GeSe2 [P41212] by r²SCAN+rVV10 -> C33 27.96 GPa, C44 26.35 GPa, VRH Poisson's ratio 0.243, longitudinal sound speed in the polycrystalline material 3.095 km/s, polycrystalline transverse sound velocity 1.802 km/s, θD from the mean sound velocity 199.2 K
ordered Ta0.75Nb0.25Te2 [#166] by rVV10 -> C33 51.46 GPa, C44 10.19 GPa, VRH Poisson's ratio 0.261
CSTi2 [#194] by rev-vdW-DF2 -> C33 365 GPa, C44 169 GPa, C66 121 GPa
Ta [Im-3m] by vdW-DF2 -> C33 238 GPa, C44 65.6 GPa, C66 65.6 GPa [lab value: C44 = 81.8 GPa (bcc, single crystal, 300 K, adiabatic)]
alpha-Ca by revTPSS -> C33 22.6 GPa, C44 15.4 GPa, C66 15.4 GPa [lab value: C44 = 16.3 GPa (inelastic neutron scattering)]
CaN2Zr [#166] by GGA-PBEsol -> C33 344.1 GPa, C44 117.8 GPa, VRH Poisson's ratio 0.198, longitudinal sound speed in the polycrystalline material 8.320 km/s, polycrystalline transverse sound velocity 5.104 km/s, θD from the mean sound velocity 712.8 K
rock-salt FRb by r²SCAN+D4 -> C33 66.9 GPa, C44 9.1 GPa, C66 9.1 GPa [lab value: C44 = 9.25 GPa (NaCl structure, single crystal, 298 K, adiabatic, ultrasonic)]
ordered K1.5Na0.5Te [#115] by GGA-PBEsol -> C33 25.88 GPa, C44 5.39 GPa, VRH Poisson's ratio 0.315, longitudinal sound speed in the polycrystalline material 3.007 km/s, polycrystalline transverse sound velocity 1.562 km/s, θD from the mean sound velocity 150.5 K
In2MgS4 [#166] by LDA -> C33 64.52 GPa, C44 13.01 GPa, VRH Poisson's ratio 0.315
BeHgMg2S4 [#160] by B3LYP -> C33 128.9 GPa, C44 19.72 GPa, VRH Poisson's ratio 0.351, longitudinal sound speed in the polycrystalline material 4.836 km/s, polycrystalline transverse sound velocity 2.319 km/s, θD from the mean sound velocity 277.2 K
Hf3Se2 [I4/mmm] by rVV10 -> C33 55.10 GPa, C44 28.75 GPa, VRH Poisson's ratio 0.217
BiCuOSe [#129] by GGA-PBE -> C33 90.7 GPa, C44 23.5 GPa, C66 38.7 GPa
Al2Ni4ScTi [#187] by HSE -> C33 202.4 GPa, C44 23.01 GPa, VRH Poisson's ratio 0.372, longitudinal sound speed in the polycrystalline material 5.840 km/s, polycrystalline transverse sound velocity 2.634 km/s, θD from the mean sound velocity 369.6 K
Al [Fm-3m] by LDA -> C33 124 GPa, C44 36.6 GPa, C66 36.6 GPa [lab value: C44 = 28 GPa (fcc, single crystal, 298 K)]
tetradymite-type Hf2PTe2 by BEEF-vdW -> C33 28.43 GPa, C44 9.48 GPa, VRH Poisson's ratio 0.228
VWGe4 [P4/mmm] by GGA-PBEsol -> C33 348.1 GPa, C44 163.9 GPa, VRH Poisson's ratio 0.188, longitudinal sound speed in the polycrystalline material 5.901 km/s, polycrystalline transverse sound velocity 3.657 km/s, θD from the mean sound velocity 491.4 K